{"compound": "Zn3BeS4", "space_group": "No. 160", "method": "HSE", "magnetic moment [μB per atom]": 0.00}
{"compound": "1T-HfS2", "space_group": "No. 164", "method": "r2SCAN+rVV10", "magnetic moment [μB per atom]": 0.00}
{"compound": "ZnCoO(PO4)", "space_group": "No. 2", "method": "r2SCAN+U", "magnetic moment [μB per atom]": 0.00}
{"compound": "CsLiMnTe2", "space_group": "I-4m2", "system": "+1.6% biaxial strain in the (001) plane", "method": "WC", "remark": "not the ground state", "magnetic moment [μB per atom]": 1.00}
{"compound": "XA-type Fe2CoSi", "method": "GGA-PBEsol", "magnetic moment [μB per atom]": 1.22, "experimental value": "saturation moment per atom 1.3 μB (polycrystal, 1.8 K, SQUID magnetometry)"}
{"compound": "BaSrCo4O8", "space_group": "No. 147", "system": "-3% [0001] uniaxial strain", "method": "GGA-PBEsol", "magnetic moment [μB per atom]": 0.00}
{"compound": "YSc2Sn", "space_group": "No. 123", "method": "r²SCAN", "magnetic moment [μB per atom]": 0.65}
{"compound": "TiVMoSnS8", "space_group": "No. 10", "method": "PBEsol+SOC", "magnetic moment [μB per atom]": 0.10}
{"compound": "ordered Zr2.5Ti0.5N", "space_group": "No. 5", "method": "r²SCAN", "magnetic moment [μB per atom]": 0.00}
{"compound": "Nb4Fe5Zn", "space_group": "P4/mmm", "method": "r²SCAN", "magnetic moment [μB per atom]": 0.00}
{"compound": "Na2CeCoF8", "space_group": "P2/m", "method": "r2SCAN+U", "magnetic moment [μB per atom]": 0.00}
{"compound": "CdAs2O6", "space_group": "No. 162", "method": "r2SCAN+rVV10", "magnetic moment [μB per atom]": 0.00}